PrAlO3 (R-3c, hexagonal axes, Z = 6, neutron powder diffraction) | experimental | cell volume V 320 Å³
Sc3OsC4 (Immm, 16 atoms per cell, powder X-ray diffraction) | experimental | cell volume V 184 Å³
HfOsP (ordered Fe2P type, P-62m, Z = 3) | experimental | cell volume V 135 Å³
MnYb2Se4 (spinel, Fd-3m, 56 atoms per cell) | experimental | cell volume V 1490 Å³
Li2CuP (P63/mmc, Z = 2, 150 K, diffraction) | experimental | cell volume V 109 Å³
ZnSiH24C6N6F6 (P6322, Z = 2, 93 K, diffraction) | experimental | cell volume V 714 Å³
YH2C2O6 (C2221, Z = 8, 293 K, diffraction) | experimental | cell volume V 1110 Å³